P-3m1 PdTe2(0001)/R-3m NiBr2(0001) interface by r2SCAN+rVV10 with HSE06 band edges (remark: this method failed a lab check: a barrier's change between two metals on one substrate) => electron barrier 1.14 eV, hole barrier 2.14 eV
monoclinic Ag2Ga2STe3 (C2) by r2SCAN's bands fitted to HSE06's (with spin-orbit coupling) => band gap of the bands used, in HSE06 with spin-orbit coupling 1.32 eV
orthorhombic AlSr2Zn2 (Immm) by DFT-r2SCAN => reflectance (450 nm) 53 %, reflectance (550 nm) 64 %, reflectance (633 nm) 63 %, reflectance (650 nm) 62 %
Sc2SeS (R3m), (10-11) surface, ending in Sc over S and, on the other side, ending in Sc over Se by DFT-r2SCAN => mean surface energy 1.29 J/m², mean tensile surface stress averaged over directions -0.1 N/m
trigonal NTi2 (P-31m) by PET-OMat-S (machine-learned potential) => lowest optical phonon at the zone centre (negative if imaginary) 167.1 cm⁻¹
rhombohedral Br6CeNa2Tl (R3) by r2SCAN+U => field gradient Vzz (Tl) 4.43 ×10²¹ V/m², field gradient's asymmetry (Tl) 0.00
monoclinic CaMoO4 (C2/m) by GW (G₀W₀@r2SCAN) => calculated least direct gap 6.89 eV, quasiparticle weight at valence top 0.76, quasiparticle weight at conduction bottom 0.81, calculated band gap with spin-orbit coupling 6.89 eV, calculated least direct gap with spin-orbit coupling 6.89 eV [lab value: CaMoO4 (tetragonal scheelite, I41/a): band gap 4.5 eV (single crystal, optical absorption), band gap 3.79 eV (powder, UV-vis diffuse reflectance)]
tetragonal BaCuFeLuO5 (P4mm), (103)-oriented surface, terminated by half a plane of O over Ba, O and Fe, from the bulk band edges by DFT-HSE06 => surface ionization energy 5.42 eV
orthorhombic Al2NiSc (Cmcm) by DFT-r2SCAN => interband ε2 (3 eV) 11, interband ε2 (5 eV) 11
rhombohedral ordered TlBr0.2Cl0.8 (R-3m) by r2SCAN+rVV10 => nearest neighbours (Tl–Cl) 3.18 Å, nearest neighbours (Tl–Br) 3.29 Å
SrW2Se6 (C2/m) by HSEsol => onset of strong absorption (10 per μm) 1.235 eV, reflectance at 589 nm 33.00 %, refractive index at 589 nm 3.128, extinction coefficient at 589 nm 1.279, refractive index at 193 nm 1.691, extinction coefficient at 193 nm 1.815
AgCuCl4 (C2/c) by r2SCAN+rVV10 => net moment 0.00 μB per atom
orthorhombic BBaF5 (Pmn2_1) by DFT-r2SCAN (remark: signs depend on the cell's orientation) => second-harmonic coefficient (d33) 0.27 pm/V, second-harmonic coefficient (d31) -0.15 pm/V, second-harmonic coefficient (d32) -0.05 pm/V
BaTiSi3O9 (P-6c2) by DFT-r2SCAN => strongest Raman line 944 cm-1, strongest Raman line percent of area 15, strongest Raman line efficiency 42 ×10⁻⁹ per cm per sr, total Raman efficiency 280 ×10⁻⁹ per cm per sr, mean electronic permittivity 3.13
tetragonal AlCa2Pd4Sn3 (P-4m2) by DFT-r2SCAN => unscreened plasma energy of free electrons 5.19 eV, least unscreened plasma energy over polarisations 4.26 eV, lowest plasmon 12.50 eV, plasmonic quality −ε1/ε2 at 633 nm 0.80, sunlight absorbed by an opaque piece 31 %, daylight through a 10 nm film 40 %
monoclinic FO3PSn (P2_1/c), fluorine antisite on the oxygen site (FO), site multiplicity 4, Wyckoff letter e, coordinates 0.24 0.58 0.98 by r2SCAN+rVV10 with HSE06 band edges => transition level above valence band (+1/-1) 2.72 eV, transition level below conduction band (+1/-1) 1.74 eV
orthorhombic H10N2O6P2 (Pccn) by r2SCAN+rVV10 => electrons per atom (filled shells, N 2p) 4.2, band centre from the valence band top (filled shells, N 2p) -7.02 eV, electrons per atom (filled shells, H 1s) 0.4, band centre from the valence band top (filled shells, H 1s) -7.23 eV, electrons per atom (filled shells, P 3p) 1.5, band centre from the valence band top (filled shells, P 3p) -5.27 eV
orthorhombic CoIrRuW (Pmmm) by DFT-r2SCAN => plasma frequency 4.30 eV, rms Fermi velocity 4.46 ×10⁵ m/s, resistivity times mean free path 13.1 ×10⁻¹⁶ Ω m², lowest plasma frequency 3.17 eV, highest plasma frequency 5.01 eV, resistivity times mean free path along best axis 10.1 ×10⁻¹⁶ Ω m²
triclinic Ag4Ga2In5 (P-1) by DFT-r2SCAN => plasma frequency 6.40 eV, rms Fermi velocity 9.97 ×10⁵ m/s, resistivity times mean free path 12.9 ×10⁻¹⁶ Ω m², lowest plasma frequency 5.86 eV, highest plasma frequency 7.07 eV, resistivity times mean free path along best axis 10.5 ×10⁻¹⁶ Ω m²
Li4FeNbO6 (C2) by r2SCAN+U => net moment 0.00 μB per atom
Al2O3–WO3 glass (73.9 mol% Al2O3, 26.1 mol% WO3) by r2SCAN+rVV10 (remark: a learned potential made the glass; this method failed its lab check; its conductivities tend to be low) => Allen-Feldman thermal conductivity at 300 K 1.08 W/(m K), thermal diffusivity at 300 K 0.463 mm²/s
triclinic AgInS5Zn3 (P1), (021)-oriented surface, terminated by AgZn3InS4 over S, from the bulk band edges by DFT-HSE06 => surface electron affinity 4.12 eV
orthorhombic O6Ru2Ti (Pnnm) by r2SCAN+U => largest atomic moment 0.94 μB, magnetisation 0.00 T, lead of parallel spins over the best other order -81 meV per magnetic atom
orthorhombic Mn4NbTi3 (Fmmm) by SevenNet-0 (machine-learned potential) => volume 13.6 Å³ per atom